Calculated properties

CsBaFe2Cl8 (space group C2/m) | r2SCAN | Curie–Weiss temperature: 13 K
Na2CoTeO6 (space group Cc) | r²SCAN+U | Curie–Weiss temperature: -0.96 K
CsCr(SeO4)2 (space group P-3) | r2SCAN | Curie–Weiss temperature: -3.6 K
ZnInMoF6 (space group P312) | r²SCAN+U | Curie–Weiss temperature: -1.2 K
MgCoTeO6 (space group P312) | r²SCAN+U | Curie–Weiss temperature: -34 K
CuZnGe2O6 (space group C2/c) | r²SCAN+U | Curie–Weiss temperature: -3.1 K
Ca2FeSbO6 (space group I4/m) | r2SCAN | Curie–Weiss temperature: -254 K
K3NaFeCl6 (space group C2/c) | r²SCAN+U+rVV10 | Curie–Weiss temperature: -1.9 K
Gd(TeO3)F (space group P21/m) | r2SCAN | Curie–Weiss temperature: -0.32 K
V2Rh3Pt3 (space group P-6m2) | r2SCAN | Curie–Weiss temperature: 112 K
BaMnV2O8 (space group C2/m) | r²SCAN+U | Curie–Weiss temperature: 10 K
Ba2CoRuO6 (space group I4/mmm) | r2SCAN | Curie–Weiss temperature: -138 K
ZrTiSb (space group I4/mmm) | r2SCAN | Curie–Weiss temperature: -32 K
Ra2YWO6 (space group R-3m) | r²SCAN+U | Curie–Weiss temperature: 4.5 K
Na2BaCuV2O8 (space group C2/c) | r²SCAN+U | Curie–Weiss temperature: -1.7 K [lab value: Curie-Weiss temperature -3 K (for Cu, roughly, by magnetic susceptibility, on a polycrystal)]
Ag2Ni2F7 (space group Fd-3m) | r2SCAN | Curie–Weiss temperature: 250 K